First-principles data

According to DFT-PBEsol, In$_{8}$AuCu$_{3}$ (space group Pm$\bar{3}$m) has a C$_{p}$(300 K) of 304.6 J/(mol K) and a S(298.15 K) of 518.4 J/(mol K).

At the DFT-PBEsol level, diamond cubic tin (Sn) shows a C$_{p}$(300 K) of 24.24 J/(mol K) and a S(298.15 K) of 44.13 J/(mol K). In experiments on it, the heat capacity is 25.8 J/(mol K) (298.15 K, evaluated compilation) and the standard entropy is 44.1 J/(mol K) (grey, 298 K).